At the DFT-PBEsol level, In4B2As5Sb (P3m1) (remark: without LO-TO splitting) shows a highest phonon wavenumber at q = 0 (without LO–TO splitting) of 620 cm^-1.

According to DFT-HSE06, V5Pd (Cmmm) (at p = 3 GPa) (remark: without LO-TO splitting) has a highest phonon wavenumber at q = 0 (without LO–TO splitting) of 312 cm^-1.

According to DFT-PBEsol, Ba5O4 (I4/m) (remark: without LO-TO splitting) has a highest phonon wavenumber at q = 0 (without LO–TO splitting) of 286 cm^-1.

At the DFT-r2SCAN level, VNb5 (Cmmm) (at p = 7.5 GPa) (remark: without LO-TO splitting) shows a highest phonon wavenumber at q = 0 (without LO–TO splitting) of 243 cm^-1.

At the DFT-r2SCAN level, Rb2MgGeTe4 (I-42m) ((100) biaxial strain, ε = +0.8%) (remark: without LO-TO splitting) shows a highest phonon wavenumber at q = 0 (without LO–TO splitting) of 262 cm^-1.

At the DFT-r2SCAN level, Sr2GeAsN (P21/m) (remark: without LO-TO splitting) shows a highest phonon wavenumber at q = 0 (without LO–TO splitting) of 661 cm^-1.

According to DFT-r2SCAN, Li2ZnGeO4 (Pc) (remark: without LO-TO splitting) has a highest phonon wavenumber at q = 0 (without LO–TO splitting) of 751 cm^-1.

At the DFT-PBEsol level, HfRuCoAl (F-43m) (remark: without LO-TO splitting) shows a highest phonon wavenumber at q = 0 (without LO–TO splitting) of 301 cm^-1.

According to DFT-r2SCAN, SrP (P-62m) (remark: without LO-TO splitting) has a highest phonon wavenumber at q = 0 (without LO–TO splitting) of 426 cm^-1.

At the r²SCAN+U level, HfTiF6 (R-3m) (remark: without LO-TO splitting) shows a highest phonon wavenumber at q = 0 (without LO–TO splitting) of 638 cm^-1.

At the PET-MAD-S 1.6 (machine-learned potential) level, Rb5BrI4 (I4/mmm) (remark: without LO-TO splitting) shows a highest phonon wavenumber at q = 0 (without LO–TO splitting) of 99 cm^-1.

At the DFT-PBEsol level, Na3Ta2NbO9 (Cmmm) (remark: without LO-TO splitting) shows a highest phonon wavenumber at q = 0 (without LO–TO splitting) of 920 cm^-1.

At the DFT-PBEsol level, thortveitite-type Sc2Si2O7 (ε_[001] = +0.5%, uniaxial) (remark: without LO-TO splitting) shows a highest phonon wavenumber at q = 0 (without LO–TO splitting) of 1127 cm^-1.

According to DFT-PBEsol, monoclinic BaBiO3 (C2/m) (remark: without LO-TO splitting) has a highest phonon wavenumber at q = 0 (without LO–TO splitting) of 480 cm^-1. Experiment gives BaBiO3 (C2/m) a highest zone-centre phonon of 565 cm⁻¹ (breathing-distorted perovskite, Raman scattering).

According to DFT-PBEsol, CsTaN2 (Fd-3m) (at the lattice parameters of CsVN2) (remark: without LO-TO splitting) has a highest phonon wavenumber at q = 0 (without LO–TO splitting) of 1458 cm^-1.

At the MACE-MPA-0 (machine-learned potential) level, LaLuScCd3 (I4/mmm) (remark: without LO-TO splitting) shows a highest phonon wavenumber at q = 0 (without LO–TO splitting) of 152 cm^-1.

According to DFT-PBEsol, MgSc2SiSe6 (R-3) (remark: without LO-TO splitting) has a highest phonon wavenumber at q = 0 (without LO–TO splitting) of 334 cm^-1.

According to PET-OMat-S (machine-learned potential), LiNbTe2 (P63/mmc) (remark: without LO-TO splitting) has a highest phonon wavenumber at q = 0 (without LO–TO splitting) of 270 cm^-1.

At the r²SCAN+rVV10 level, MgCd3Te4 (I-42m) (remark: without LO-TO splitting) shows a highest phonon wavenumber at q = 0 (without LO–TO splitting) of 252 cm^-1.

At the DFT-r2SCAN level, Tl2HfCl2Br4 (C2/m) (remark: without LO-TO splitting) shows a highest phonon wavenumber at q = 0 (without LO–TO splitting) of 298 cm^-1.

According to DFT-r2SCAN, MgCd3Zn2Se6 (P3m1) ((11-20) biaxial strain, ε = +2.4%) (remark: without LO-TO splitting) has a highest phonon wavenumber at q = 0 (without LO–TO splitting) of 300 cm^-1.

At the DFT-r2SCAN level, HfTaO3N (P21) (remark: without LO-TO splitting) shows a highest phonon wavenumber at q = 0 (without LO–TO splitting) of 813 cm^-1.

According to DFT-PBEsol, Hf5BN4 (I4/m) (at 1.5 GPa) (remark: without LO-TO splitting) has a highest phonon wavenumber at q = 0 (without LO–TO splitting) of 686 cm^-1.

At the r²SCAN+U level, Cs4Mn2PdF12 (I41/amd) (remark: without LO-TO splitting) shows a highest phonon wavenumber at q = 0 (without LO–TO splitting) of 627 cm^-1.

According to EAM (force field), Pt2AgAu (P2/m) (+2% biaxial strain in the (001) plane) (remark: without LO-TO splitting) has a highest phonon wavenumber at q = 0 (without LO–TO splitting) of 184 cm^-1.

At the PET-OMat-S (machine-learned potential) level, Ag12Ga3Sn (P4/mmm) (remark: without LO-TO splitting) shows a highest phonon wavenumber at q = 0 (without LO–TO splitting) of 150 cm^-1.

According to DFT-r2SCAN, BaLa2O4 (Fd-3m) (remark: without LO-TO splitting) has a highest phonon wavenumber at q = 0 (without LO–TO splitting) of 488 cm^-1.

According to rVV10, C3H6CrN2O6 (P21/m) (at p = 1 GPa) (remark: without LO-TO splitting) has a highest phonon wavenumber at q = 0 (without LO–TO splitting) of 3477 cm^-1.

At the DFT-PBEsol level, Cd3HgSTe3 (R3m) (remark: without LO-TO splitting) shows a highest phonon wavenumber at q = 0 (without LO–TO splitting) of 261 cm^-1.

At the DFT-r2SCAN level, Ba3La2Ti2Nb2O15 (P-3m1) (remark: has imaginary modes; without LO-TO splitting) shows a highest phonon wavenumber at q = 0 (without LO–TO splitting) of 828 cm^-1.

According to MACE-MPA-0 (machine-learned potential), cubic CdTe (ε_[110] = -0.8%, uniaxial) (remark: without LO-TO splitting) has a highest phonon wavenumber at q = 0 (without LO–TO splitting) of 125 cm^-1. In experiments on unstrained CdTe (F-43m), the highest zone-centre phonon is 141 cm⁻¹ (Raman scattering).

According to DFT-r2SCAN, CuZnO(AsO4) (Pnnm) (remark: has imaginary modes; without LO-TO splitting) has a highest phonon wavenumber at q = 0 (without LO–TO splitting) of 924 cm^-1.